{"compound": "Ta4HfC2N2", "space_group": "No. 12", "method": "DFT (PBEsol)", "volume [Å^3/atom]": 12}
{"compound": "Hf4GeAs7", "space_group": "No. 6", "method": "DFT (r2SCAN)", "volume [Å^3/atom]": 19}
{"compound": "Cu2CdPbS2Te2", "space_group": "Fmm2", "system": "at 2 GPa", "method": "DFT (r2SCAN)", "volume [Å^3/atom]": 25}
{"compound": "Rh2MoSi", "space_group": "No. 123", "method": "MS-PBEl", "volume [Å^3/atom]": 14}
{"compound": "Sr3GaP3", "space_group": "Pnma", "measured": "Sr3GaP3 (Cmce): volume 26.57 Å³/atom (200 K, diffraction)", "method": "r²SCAN+rVV10", "volume [Å^3/atom]": 26}
{"compound": "Ag3KRb2P2", "space_group": "No. 166", "method": "r²SCAN+rVV10", "volume [Å^3/atom]": 27}
{"compound": "ReMoNb2Se8", "space_group": "No. 156", "system": "-3% biaxial strain in the (0001) plane", "method": "SCAN+rVV10", "volume [Å^3/atom]": 20}
{"compound": "IrW5", "space_group": "No. 65", "method": "DFT (PBEsol)", "volume [Å^3/atom]": 15}
{"compound": "Ga4Te3Se", "space_group": "No. 6", "method": "DFT-LDA", "volume [Å^3/atom]": 28}
{"compound": "Ac5Bi2O10Cl", "space_group": "C2/m", "method": "DFT (r2SCAN)", "volume [Å^3/atom]": 20}
{"compound": "RbZnAs", "space_group": "P63/mmc", "method": "hybrid DFT (HSE06)", "volume [Å^3/atom]": 29}
{"compound": "BaEuAsI", "space_group": "R3m", "method": "r²SCAN+rVV10", "volume [Å^3/atom]": 37}
{"compound": "Zr2Y2O5Se2", "space_group": "No. 139", "method": "DFT (r2SCAN)", "volume [Å^3/atom]": 17}
{"compound": "CdAgNaSe2", "space_group": "No. 156", "method": "DFT (PBEsol)", "volume [Å^3/atom]": 23}
{"compound": "Zn5La2Si3", "space_group": "No. 115", "method": "DFT (r2SCAN)", "volume [Å^3/atom]": 19}
{"compound": "FeBF5", "space_group": "No. 15", "method": "r²SCAN+U", "volume [Å^3/atom]": 13}
{"compound": "Ti4MnPd3", "space_group": "P4/mmm", "method": "r²SCAN+rVV10", "volume [Å^3/atom]": 15}
{"compound": "MgSnO3 (magnesium metastannate)", "space_group": "No. 63", "method": "MACE-MPA-0+D3(BJ) (machine-learned potential)", "volume [Å^3/atom]": 11}
{"compound": "MnZnTe2", "space_group": "No. 160", "method": "r²SCAN+rVV10", "volume [Å^3/atom]": 29}
{"compound": "CrNbCN", "space_group": "P4/mmm", "method": "DFT (PBEsol)", "volume [Å^3/atom]": 10}
{"compound": "monoclinic Cu2SiS3", "space_group": "Cc", "system": "+3% biaxial strain in the (001) plane", "method": "PET-OMat-S+D3(BJ) (machine-learned potential)", "volume [Å^3/atom]": 18}
{"compound": "InCd2SbO6", "space_group": "No. 146", "system": "+2.25% uniaxial strain along [0001]", "method": "DFT (PBEsol)", "volume [Å^3/atom]": 13}
{"compound": "TaMgN2", "space_group": "No. 141", "method": "DFT (r2SCAN)", "volume [Å^3/atom]": 10}
{"compound": "Si3N2O3", "space_group": "Cmcm", "method": "DFT (r2SCAN)", "remark": "doubtful: it relaxed to a cell whose proportions differ from the given one's by over 8%", "volume [Å^3/atom]": 9}